DFT results

compound & space group & functional & result & measured \\
\hline
Pb$_{2}$BiVO$_{6}$ & #36 & r²SCAN & highest vibration at Γ, without the longitudinal shift 850 cm⁻¹; strongest Raman line between 700 and 1400 cm⁻¹ 850 cm⁻¹; scattering efficiency of the strongest Raman line between 700 and 1400 cm⁻¹ 423.7 10⁻⁹ per cm and steradian; scattering efficiency of all the Raman lines between 700 and 1400 cm⁻¹, longitudinal ones aside 583.6 10⁻⁹ per cm and steradian; share of the strongest Raman line between 700 and 1400 cm⁻¹ in the spectrum's area 14 % & - \\
NaBaBiCl6 & P312 & r²SCAN+rVV10 & highest vibration at Γ, without the longitudinal shift 261 cm⁻¹; strongest Raman line between 120 and 400 cm⁻¹ 261 cm⁻¹; scattering efficiency of the strongest Raman line between 120 and 400 cm⁻¹ 142.2 10⁻⁹ per cm and steradian; scattering efficiency of all the Raman lines between 120 and 400 cm⁻¹, longitudinal ones aside 393.9 10⁻⁹ per cm and steradian; share of the strongest Raman line between 120 and 400 cm⁻¹ in the spectrum's area 24 % & - \\
Rb$_{2}$Sr(TeO$_{3}$)$_{2}$ & #147 & r²SCAN & highest vibration at Γ, without the longitudinal shift 742 cm⁻¹; frequency of the strongest infrared line 688 cm⁻¹; share of the strongest infrared line in the strength of all 55 %; strength of the strongest infrared line 2157 km/mol per formula unit; strength per volume of all the infrared lines 16.20 km/mol per Å³ & - \\
RbAlF$_{4}$ & #127 & r²SCAN & highest vibration at Γ, without the longitudinal shift 678 cm⁻¹; frequency of the strongest infrared line 334 cm⁻¹; share of the strongest infrared line in the strength of all 35 %; strength of the strongest infrared line 600 km/mol per formula unit; strength per volume of all the infrared lines 20.74 km/mol per Å³ & - \\
K$_{2}$MoO$_{4}$(CO$_{2}$) & #5 & r²SCAN & highest vibration at Γ, without the longitudinal shift 2390 cm⁻¹; strongest Raman line between 700 and 1400 cm⁻¹ 905 cm⁻¹; scattering efficiency of the strongest Raman line between 700 and 1400 cm⁻¹ 52.8 10⁻⁹ per cm and steradian; scattering efficiency of all the Raman lines between 700 and 1400 cm⁻¹, longitudinal ones aside 89.5 10⁻⁹ per cm and steradian; share of the strongest Raman line between 700 and 1400 cm⁻¹ in the spectrum's area 17 % & - \\
Lu$_{4}$YNiCu$_{2}$ & #123 & r²SCAN & highest vibration at Γ, without the longitudinal shift 144 cm⁻¹; lowest optical vibration 39 cm⁻¹; frequency of Y in step with its own copies 85 cm⁻¹ & - \\
Rb2CdBr4 & I4/mmm & r²SCAN+rVV10 & highest vibration at Γ, without the longitudinal shift 180 cm⁻¹; strongest Raman line between 120 and 400 cm⁻¹ 133 cm⁻¹; scattering efficiency of the strongest Raman line between 120 and 400 cm⁻¹ 141.2 10⁻⁹ per cm and steradian; scattering efficiency of all the Raman lines between 120 and 400 cm⁻¹, longitudinal ones aside 141.2 10⁻⁹ per cm and steradian; share of the strongest Raman line between 120 and 400 cm⁻¹ in the spectrum's area 98 % & - \\
Na$_{2}$S$_{2}$O$_{5}$ & #11 & r²SCAN & highest vibration at Γ, without the longitudinal shift 1203 cm⁻¹ & - \\
NbOCl$_{3}$·H$_{2}$O & #1 & r²SCAN & highest vibration at Γ, without the longitudinal shift 3616 cm⁻¹; strongest Raman line between 700 and 1400 cm⁻¹ 722 cm⁻¹; scattering efficiency of the strongest Raman line between 700 and 1400 cm⁻¹ 1011.1 10⁻⁹ per cm and steradian; scattering efficiency of all the Raman lines between 700 and 1400 cm⁻¹, longitudinal ones aside 1590.8 10⁻⁹ per cm and steradian; share of the strongest Raman line between 700 and 1400 cm⁻¹ in the spectrum's area 35 % & - \\
BaCO$_{3}$ & #186 & r²SCAN & highest vibration at Γ, without the longitudinal shift 1445 cm⁻¹; strongest Raman line between 120 and 400 cm⁻¹ 143 cm⁻¹; scattering efficiency of the strongest Raman line between 120 and 400 cm⁻¹ 113.3 10⁻⁹ per cm and steradian; scattering efficiency of all the Raman lines between 120 and 400 cm⁻¹, longitudinal ones aside 188.2 10⁻⁹ per cm and steradian; share of the strongest Raman line between 120 and 400 cm⁻¹ in the spectrum's area 46 % & BaCO3 (Pnma): highest zone-centre phonon = 1520 cm⁻¹ (unpolarised Raman) \\
V$_{2}$H & #224 & r²SCAN & highest vibration at Γ, without the longitudinal shift 1618 cm⁻¹; lowest optical vibration 157 cm⁻¹; frequency of H in step with its own copies 1597 cm⁻¹ & - \\
monoclinic RbSO2F & P21/m & r²SCAN & highest vibration at Γ, without the longitudinal shift 1186 cm⁻¹; strongest Raman line between 120 and 400 cm⁻¹ 363 cm⁻¹; scattering efficiency of the strongest Raman line between 120 and 400 cm⁻¹ 62.0 10⁻⁹ per cm and steradian; scattering efficiency of all the Raman lines between 120 and 400 cm⁻¹, longitudinal ones aside 91.0 10⁻⁹ per cm and steradian; share of the strongest Raman line between 120 and 400 cm⁻¹ in the spectrum's area 27 % & - \\